- Cs2K2Mg4SbP3 (I4mm): DFT-LDA lowest ω_opt(Γ) (< 0 if imaginary) 47.14 1/cm
- wurtzite gallium phosphide (P63mc), (11-20) plane strained biaxially by -2.25%: GW (G₀W₀@HSE06) calculated smallest valence-to-conduction band gap at the same k-point 2.309 eV; vs expt.: GaP (wurtzite, P63mc): band gap 2.13 eV (nanostructure, 4 K)
- zircon-type thulium phosphate: r2SCAN meta-GGA position of the strongest infrared absorption band 994 1/cm, IR intensity of the most intense mode 2132 km/mol, total integrated IR intensity 4646 km/mol, highest LO frequency of the IR-active modes 1194 1/cm
- SrMnAl4 (Pmma): r2SCAN meta-GGA N(EF) 0.37 per eV per atom
- Ba3Hf2VO9 (C2/m): HSE06 hybrid DFT magnitude of the largest V magnetic moment within atomic spheres 0.79 μ_B
- TlHgSbCl6 (P-31c): r²SCAN+rVV10 main component Vzz of the EFG tensor at Cl -10.1 ×10²¹ V/m², EFG asymmetry (Cl) 0.45, magnitude of e²qQ/h at the Cl site 20.0 MHz, highest NQR transition frequency for Cl 10.3 MHz
- a-Ge32Si9Sb9Se32S18 (at.%): r²SCAN+D3 (remark: a learned potential made the glass) formation energy -0.202 eV atom⁻¹
- BaCa2As2 (P-3m1): r²SCAN+rVV10 shifted to the HSE06 gap calculated blueshift of the absorption onset from the bandgap 0.17 eV, E_onset (direct absorption, α = 10/μm) 2.64 eV, coefficient of direct absorption for 589 nm light 0.00 per μm, maximum theoretical PV efficiency for a 0.5-micrometer-thick absorber (direct absorption only) 16.3 %
- L10 NiFe (P4/mmm), under uniaxial strain of +3% in the [100] direction, other dimensions fixed: r2SCAN meta-GGA lowest ω_opt(Γ) (< 0 if imaginary) 201.5 1/cm
- Ni(NH2SO3)2·4H2O (P-1): r²SCAN+U+rVV10 saturation magnetisation μ_0M_s 0.098 T
- HZO (HfZrO4) (Pc), scandium-aluminum pair (Sc(Hf)–Al(Zr)), atomically ordered alloy: HSE06 hybrid DFT (remark: the host may rearrange around Al_Zr–Sc_Hf(0); Al_Zr–Sc_Hf can rearrange into a lower defect) complex binding energy (neutral defects, > 0 is attractive) 1.20 eV
- Hf2V3Rh (R-3m), neutral rhodium antisite on the vanadium site (Rh(V)), vs. pure elements, 24 atoms/cell: PET-OMat-S (machine-learned potential) ΔEf -1.2 eV
- Ga6AlN3Sb4 (Imm2): PET-OMAD-S (machine-learned potential) lowest ω_opt(Γ) (< 0 if imaginary) 16.41 1/cm
- Pd8BBi2 (C2/m): r2SCAN meta-GGA N_4d(EF) of Pd in states/(eV·Pd atom) 0.27, N_2p(EF) of B in states/(eV·B atom) 0.14, N_6s(EF) of Bi in states/(eV·Bi atom) 0.079, N_6p(EF) of Bi in states/(eV·Bi atom) 0.50
- KNaMgSiS4 (I222): DFT (PBEsol) static relative permittivity 11
- marcasite-type iron diphosphide (Pnnm), conduction electrons: r²SCAN + spin-orbit coupling (remark: The undoped crystal's own electrons and holes change the coefficient by 10 μV/K or more up to 10¹⁸ per cm³ at 600 K and up to 10²⁰ at 900 K, and the second set's often at heavier doping and lower temperature too. Those values hang on the gap, and on giving electrons and holes the same relaxation time. r2SCAN usually makes a gap too narrow. HSE06 gives these bands a gap of 1.54 eV) maximum power factor divided by relaxation time at 300 K 11 ×10¹⁰ W/(m K² s), maximum power factor divided by relaxation time at 600 K 32 ×10¹⁰ W/(m K² s), maximum power factor divided by relaxation time at 900 K 58 ×10¹⁰ W/(m K² s)